Calculations on Ba2MnUO6 (space group Fm-3m) with r2SCAN+U yield a mean spins with what they induce (Mn) of 5 μB. Calculations on Si_C in Ti6CSb2 (space group P-62m) (1 in 6) with hybrid DFT (HSE06) yield a density of states within about 0.4 eV of the Fermi level of 0.559 states/eV per atom. Calculations on Zn3Si2GeP6 (space group C2) with hybrid DFT (HSE06) yield a calculated band gap of 1.36 eV. With DFT (r2SCAN), we obtain for TaMnPt2 (space group Pmmm) a nearest neighbours (Mn–Pt) of 2.78 Å, a nearest neighbours (Pt–Pt) of 2.78 Å and a nearest neighbours (Ta–Pt) of 2.79 Å. Calculations on cubic AlP(100) deposited on monoclinic AlNbO4(001) with r2SCAN+rVV10 with HSE06 band edges yield a valence offset (film less substrate) of 3.61 eV and a conduction offset (film less substrate) of 0.76 eV. Calculations on Mg2Ge (space group Pnma) with AM05 yield a density of states within about 0.4 eV of the Fermi level of 0.210 states/eV per atom. With DFT (r2SCAN), we obtain for Sn5As4S (space group I4/mmm) a unscreened plasma energy of free electrons of 6.73 eV, a least unscreened plasma energy over polarisations of 6.12 eV, a lowest plasmon of 16.07 eV, a plasmonic quality −ε1/ε2 at 633 nm of 0.08, a sunlight absorbed by an opaque piece of 29 % and a daylight through a 10 nm film of 11 %. Calculations on TiSn2O4 (space group P42/mbc) with DFT-PBEsol yield a lattice constant a of 8.472 Å and a lattice constant c of 5.910 Å. In experiments on it, a = 8.492, c = 5.923 Å (X-ray diffraction). Calculations on GaCo6V (space group P4/mmm) with DFT (r2SCAN) yield a permittivity at 633 nm (ε1) of -5.8 and a permittivity at 633 nm (ε2) of 37. With DFT (r2SCAN), we obtain for Al2Hf (space group I41/amd) a plasma frequency of 3.72 eV, a rms Fermi velocity of 6.39 ×10⁵ m/s, a resistivity times mean free path of 24.2 ×10⁻¹⁶ Ω m², a lowest plasma frequency of 3.12 eV, a highest plasma frequency of 3.98 eV and a resistivity times mean free path along best axis of 20.5 ×10⁻¹⁶ Ω m². With r2SCAN+rVV10 with HSE06 band edges, we obtain for Im-3m Ta(110) on I4/mcm AgAuF4(100) (remark: this method failed a lab check: a barrier's change between two metals on one substrate) an electron barrier of 0.894 eV and a hole barrier of 1.41 eV. Calculations on FeRh4CuAl2 (space group P4/mmm) with DFT (r2SCAN) yield a quadrupole coupling size (Cu) of 0.975 MHz and a highest NQR line (Cu) of 0.487 MHz. Calculations on a (010) slab of NbTe5 (space group Cmcm) with DFT (r2SCAN) yield a surface energy of 0.03 J/m². With DFT (r2SCAN), we obtain for LaSi5 (space group C2/m) an absorption of a small sphere in water (400 to 700 nm) of 10 μm²/μm³ and an absorption of a small sphere in water (700 to 1350 nm) of 4.7 μm²/μm³. With DFT (r2SCAN), we obtain for Al4SrS7 (space group Pmn21) a static permittivity of 10.7. Calculations on GaInS3 (space group Cmc21) with r2SCAN+rVV10 and r2SCAN yield an electron Frohlich coupling of 0.660, an electron polaron binding of 25 meV, an electron polaron mass of 0.27 m_e, a hole Frohlich coupling of 1.44, a hole polaron binding of 55 meV and a hole polaron mass of 1.2 m_e. Calculations on Zr3NbC2N2 (space group Cmmm) with AM05 yield a calculated band gap of 0.00 eV. Calculations on A15 AuTa3 (space group Pm-3n) (+1% biaxial strain in the (001) plane) with DFT-PBEsol yield a density of states within about 0.2 eV of the Fermi level of 1.476 states/eV per atom, an energy relative to the unstrained cell of 4.739 meV/atom and a mean in-plane stress, positive in tension of 4.417 GPa. With DFT (r2SCAN), we obtain for MgRh6Si4 (space group P-6m2) a states at the Fermi level of 0.33 per eV per atom. Calculations on CrB-type tantalum monoboride (-0.75% uniaxial strain along [001]) with DFT-PBEsol yield a lowest optical phonon at the zone centre (negative if imaginary) of 170.9 cm⁻¹. With r2SCAN with HSE06 band edges, we obtain for Ti vacancy in BaTiO3 (space group C2221) (site 8c at 0.02 0.33 0.85, in the growth that favours it most) (remark: further charges may be stable) a formation energy with Fermi level in mid gap of 1.08 eV. With DFT (r2SCAN), we obtain for the random-alloy phase of Hf0.5V0.5N (space group Fm-3m) a mixing energy of -46.3 meV/atom, an interaction parameter of -0.370 eV per shared site, a density of 10.04 g/cm³ and a volume above Vegard's law of 4.4 %. Calculations on Au4GaAl (space group P21/c) with DFT (r2SCAN) yield a states at Fermi level with spin-orbit coupling of 0.30 per eV per atom. With r2SCAN + SOC, we obtain for hole carriers in AgBa2Si3 (space group Fddd) (remark: The undoped crystal's own electrons and holes change the coefficient by 10 μV/K or more up to 10¹⁹ per cm³ at 300 K, up to 10²⁰ at 600 K and up to 10²¹ at 900 K, and the second set's often at heavier doping and lower temperature too. Those values, of which some even have their sign reversed, hang on the gap, and on giving electrons and holes the same relaxation time. r2SCAN usually makes a gap too narrow) a Seebeck coefficient at 300 K (doping 1e+18 per cm³) of 13 μV/K, a Seebeck coefficient at 300 K (doping 1e+19 per cm³) of 132 μV/K, a Seebeck coefficient at 300 K (doping 1e+20 per cm³) of 221 μV/K and a Seebeck coefficient at 300 K (doping 1e+21 per cm³) of 59 μV/K.